Calculated properties

rhombohedral PtNi (R3̄m); SevenNet-l3i5 (machine-learned potential); lowest q = 0 optical phonon frequency ν_opt (minus sign if imaginary): 134.9 cm⁻¹
C8H10F3N3O4 (P1); HSE; calculated bandgap: 5.70 eV
monoclinic Sn₄SbSeS₂ (P2/m); r²SCAN+rVV10; Fermi-level DOS projected onto Sn 5s orbitals (per eV per Sn atom): 0.16; Fermi-level DOS projected onto Sn 5p orbitals (per eV per Sn atom): 0.17; Fermi-level DOS projected onto Sb 5s orbitals (per eV per Sb atom): 0.024; Fermi-level DOS projected onto Sb 5p orbitals (per eV per Sb atom): 0.52; Fermi-level DOS projected onto Se 4p orbitals (per eV per Se atom): 0.14; Fermi-level DOS projected onto S 3p orbitals (per eV per S atom): 0.29
GaAlN2 (Pmc21), interstitial Al; r²SCAN with HSE06 band edges (remark: further charges may be stable); number of unpaired electrons in the +3 charge state: 0.00; number of unpaired electrons in the +1 charge state: 0.00; number of unpaired electrons in the 0 charge state: 1
cubic PbSe₂ (lead diselenide) (Pa3̄), valence-band holes; HSE06 + spin-orbit coupling; peak relaxation-time-normalized power factor at 600 K with S at least 100 μV K⁻¹ in absolute value: 9.3 ×10¹⁰ W/(m K² s); peak relaxation-time-normalized power factor at 900 K with S at least 100 μV K⁻¹ in absolute value: 21 ×10¹⁰ W/(m K² s)
trigonal CaSiTeO₆ (P312); r²SCAN; powder SHG coefficient: 2.15 pm/V; max. d_SHG (all polarizations parallel): 3.12 pm/V; Miller's rule coefficient Δ: 0.196 pm/V
orthorhombic CdSiN₂ (Pna2₁); r²SCAN; CBM effective mass: 0.34 m_0
majindeite (Mg₂Mo₃O₈); r²SCAN; mean atomic volume: 11.4 Å^3/atom [lab value: volume 10.93 Å³/atom (293 K, diffraction)]